At the r2SCAN+U level, double perovskite Sr₂MgWO₆ (#87) shows a cell volume per atom of 12.4 Å³/atom. At the r²SCAN level, trigonal MgPuS₂ (#164) shows a cell volume per atom of 20.0 Å³/atom. At the vdW-DF-cx level, tetragonal RuGe₂ (#140) shows a cell volume per atom of 15.6 Å³/atom. At the r2SCAN+rVV10 level, monoclinic Ba₃Au₂Bi₂ (#12) shows a cell volume per atom of 35.2 Å³/atom. According to r²SCAN, tetragonal Pd₂AuBi (#123) has a cell volume per atom of 18.4 Å³/atom. At the r2SCAN+D3(BJ) level, rhombohedral GaS (#166) (ε_[112̄0] = -1%, uniaxial) shows a cell volume per atom of 21.4 Å³/atom. Experiment gives unstrained GaS (P63/mmc) a volume of 21.57 Å³/atom (diffraction). At the r²SCAN level, cubic MnAgAuAl (#216) shows a cell volume per atom of 16.1 Å³/atom. At the r²SCAN level, monoclinic Ca₂CoNi₃ (#12) (ε_[010] = +1.2%, uniaxial) shows a cell volume per atom of 15.5 Å³/atom. At the revPBE+D3 level, TlAgSe2 (P-31m) (remark: D3 may have made this false) shows a cell volume per atom of 28.0 Å³/atom. In the lab, it shows a volume of 28.01 Å³/atom (diffraction). According to GGA-PBEsol, monoclinic PtIr₂NiGe₄ (#6) has a cell volume per atom of 15.1 Å³/atom. At the r²SCAN level, cubic Ti₂CrNi (#225) shows a cell volume per atom of 13.4 Å³/atom. According to r2SCAN+rVV10, hexagonal Rb₃Na₂AuP₂ (#194) has a cell volume per atom of 30.8 Å³/atom. At the r²SCAN level, monoclinic La₂Cu₃Zn₂ (#12) shows a cell volume per atom of 20.7 Å³/atom. According to TM, tetragonal Al₃N₂As (#119) (-1.5% biaxial strain parallel to (001)) has a cell volume per atom of 13.5 Å³/atom. At the LDA level, orthorhombic PbSn₂Se₃ (#71) shows a cell volume per atom of 26.3 Å³/atom. At the r²SCAN level, hexagonal Zr₉W₄B (#194) shows a cell volume per atom of 19.9 Å³/atom. According to r2SCAN+rVV10, orthorhombic YBO₃ (#63) has a cell volume per atom of 10.8 Å³/atom. Experimentally, it has a volume of 10.89 Å³/atom (diffraction). At the r²SCAN level, tetragonal Ba₂ZnIn₄Ge₃ (#115) shows a cell volume per atom of 26.7 Å³/atom. At the SevenNet-0 (machine-learned potential) level, orthorhombic TaCuZn₂ (#65) shows a cell volume per atom of 14.6 Å³/atom. At the r²SCAN level, triclinic Na₂CuAuF₈ (#2) shows a cell volume per atom of 13.8 Å³/atom. At the r²SCAN level, HfZr3Sb4 (P3m1) shows a cell volume per atom of 24.8 Å³/atom. At the PET-OMat-S (machine-learned potential) level, tetragonal AgIr₇ (#123) (-0.5% biaxial strain parallel to (110)) shows a cell volume per atom of 14.8 Å³/atom. According to LDA, La6Sn3O2 (I4/mmm) has a cell volume per atom of 27.7 Å³/atom. At the r²SCAN level, Pb2RuBiO6 (P21/c) (remark: not the ground state) shows a cell volume per atom of 14.5 Å³/atom. At the r²SCAN level, monoclinic Y₆Si₂PSe₃ (#12) shows a cell volume per atom of 24.4 Å³/atom. At the rMS-RPBEl level, cubic MgCdIn (#216) shows a cell volume per atom of 25.4 Å³/atom. According to r²SCAN, orthorhombic SrAlGaPo₄ (#23) has a cell volume per atom of 36.3 Å³/atom. At the r²SCAN level, orthorhombic Pt₃AgO (#47) shows a cell volume per atom of 14.9 Å³/atom. At the r²SCAN level, tetragonal Co₂PdPt₉ (#123) shows a cell volume per atom of 14.7 Å³/atom. At the GGA-PBEsol level, CeScSi (I4/mmm) (-1% biaxial strain in the (001) plane) shows a cell volume per atom of 22.3 Å³/atom. Experiment gives unstrained CeScSi (I4/mmm) a volume of 24.26 Å³/atom (diffraction). According to GGA-PBEsol, orthorhombic NbPdSi (#62) (-1.2% biaxial strain parallel to (010)) has a cell volume per atom of 14.7 Å³/atom. At the r²SCAN level, Sc2TeSe3 (P1) (-4.5% biaxial strain in the (010) plane) shows a cell volume per atom of 24.8 Å³/atom.